Simulation summary

Formula & Symmetry & expt. & Functional & Remark & C$_v$(50 K) [J/(mol K)] & C$_v$(100 K) [J/(mol K)] & C$_v$(200 K) [J/(mol K)] & C$_v$(298 K) [J/(mol K)] & C$_v$(600 K) [J/(mol K)] & C$_v$(1000 K) [J/(mol K)] \\
\hline
Hg$_2$SnSiAs$_4$ & I-4, No. 82 & - & r2SCAN+rVV10 & - & 77.6 & 131.2 & 173.6 & 186.4 & 196.0 & 198.4 \\
cuprokalininite (CuCr$_2$S$_4$) & - & - & r²SCAN & - & 24.5 & 77.7 & 135.8 & 155.4 & 169.4 & 172.9 \\
NaMgAs & P4/nmm, No. 129 & - & r²SCAN & - & 22.5 & 47.1 & 65.1 & 70.2 & 73.5 & 74.4 \\
hR24-WB$_3$ & R-3m, No. 166 & - & r²SCAN & - & 5.2 & 17.2 & 38.8 & 57.6 & 84.4 & 93.6 \\
Ca(OH)Cl & P6$_3$mc, No. 186 & - & r²SCAN & - & 15.6 & 38.8 & 63.2 & 74.8 & 86.4 & 90.4 \\
InP4N7 & Pmn21 & - & r²SCAN & - & 26 & 59 & 124 & 172 & 247 & 277 \\
Cu2ZnTiS4 & I-42m & - & r²SCAN & - & 53.6 & 105.6 & 160.0 & 179.2 & 194.4 & 197.6 \\
V$_6$Si$_5$ & Ibam, No. 72 & - & r²SCAN & - & 19 & 91 & 191 & 230 & 262 & 270 \\
Ac$_2$O$_3$ & P-3m1, No. 164 & - & r²SCAN & - & 31.0 & 62.5 & 96.5 & 109.5 & 120.5 & 123.0 \\
ScTiN2 & R-3m & - & r²SCAN & - & 3.2 & 19.6 & 54.0 & 73.2 & 92.0 & 96.8 \\
Cu$_4$CoGe$_2$S$_7$ & C2, No. 5 & - & r²SCAN & - & 85 & 181 & 280 & 314 & 340 & 346 \\
CaO & P6$_3$/mmc, No. 194 & CaO (Fm-3m): heat capacity = 42 J/(mol K) (single crystal, 298 K) & r²SCAN & - & 3.0 & 15.8 & 34.6 & 41.8 & 47.6 & 49.0 \\
HoCuS$_2$ & Pnma, No. 62 & - & r²SCAN & - & 32.0 & 60.8 & 85.2 & 92.8 & 98.0 & 99.2 \\
TaMn$_2$ & P6$_3$/mmc, No. 194 & - & r²SCAN & - & 15.6 & 42.6 & 63.3 & 69.3 & 73.5 & 74.4 \\
Cu2ZnHfS4 & I-42m & - & r²SCAN & - & 62.4 & 112.0 & 164.0 & 181.6 & 194.4 & 197.6 \\
K$_2$SiS$_3$ & C2/m, No. 12 & - & r2SCAN+rVV10 & - & 47.4 & 87.0 & 120.0 & 133.2 & 144.6 & 147.6 \\
BaSrAuP & F-43m, No. 216 & - & r2SCAN+rVV10 & - & 55.2 & 82.4 & 94.8 & 97.2 & 99.2 & 99.6 \\
CaSnSe3 & R-3 & - & r2SCAN+rVV10 & - & 46.5 & 88.5 & 113.5 & 119.5 & 123.5 & 124.0 \\
VSe$_5$ & Cmcm, No. 63 & - & r2SCAN+rVV10 & - & 49.2 & 97.8 & 131.4 & 141.0 & 147.6 & 148.8 \\
MgZnTe$_2$ & Cm, No. 8 & - & r2SCAN+rVV10 & - & 40.4 & 69.2 & 89.6 & 94.8 & 98.4 & 99.2 \\
BaFeTeO$_6$ & P312, No. 149 & - & r2SCAN+U & Force constants that were fitted to randomly displaced supercells do give a clearly imaginary mode, which these waves may have missed & 34.2 & 74.7 & 135.0 & 170.1 & 207.9 & 217.8 \\
MgFeTi4O10 & Amm2 & - & r2SCAN+U & - & 26 & 101 & 227 & 296 & 366 & 387 \\
L10 FeNi & - & - & r²SCAN & - & 7.6 & 25.6 & 41.2 & 45.6 & 48.8 & 49.4 \\
magnesite (MgCO3) & R-3c & heat capacity = 75.5 J/(mol K) (298.15 K, evaluated table of thermochemical data) & r²SCAN & - & 4.5 & 24.5 & 56.0 & 74.0 & 101.5 & 114.5 \\
Ga$_2$MoO$_6$ & P4$_2$/mnm, No. 136 & - & r²SCAN & - & 19.8 & 60.3 & 129.6 & 167.4 & 206.1 & 217.8 \\
CuTi$_2$O$_5$ & C2/c, No. 15 & - & r²SCAN & - & 16.0 & 55.2 & 117.6 & 150.4 & 184.0 & 193.6 \\
Ac$_2$Zr$_2$O$_7$ & Fd-3m, No. 227 & - & r²SCAN & - & 44 & 104 & 187 & 224 & 260 & 268 \\
Nb$_3$Co$_2$Si & Fd-3m, No. 227 & - & r²SCAN & - & 28.8 & 79.2 & 123.0 & 136.2 & 146.4 & 148.2 \\
euclase (BeAlSiO$_4$(OH)) & - & heat capacity = 126.7 J/(mol K) (euclase, 298.15 K) & r²SCAN & - & 4.5 & 27.0 & 82.8 & 124.2 & 182.7 & 203.4 \\
K$_2$MgZn$_2$Se$_4$ & C2/m, No. 12 & - & r2SCAN+rVV10 & - & 89.1 & 162.9 & 205.2 & 215.1 & 222.3 & 223.2 \\
MnBr$_2$ & P-3m1, No. 164 & heat capacity = 75.3 J/(mol K) (C6, 298.15 K) & r2SCAN+U+rVV10 & - & 32.7 & 57.3 & 69.6 & 72.3 & 74.1 & 74.7 \\
BaYInO$_4$ & P2$_1$/c, No. 14 & - & r²SCAN & - & 31.5 & 74.9 & 125.3 & 147.0 & 166.6 & 171.5 \\